First-principles data

Measurements on Cd0.8Zn0.2O (alloy, Fm-3m) find an optical gap of 2.52 eV (film, Optical gap). With hybrid DFT (HSE06), we obtain for tetragonal ordered Cd0.8Zn0.2O [I4] a computed direct band gap of 2.24 eV and a computed energy gap including spin-orbit interaction of 1.04 eV.

Calculations on monoclinic LiY2TaO6 [P21/c] with hybrid DFT (HSE06) yield a computed E_gap of 5.87 eV.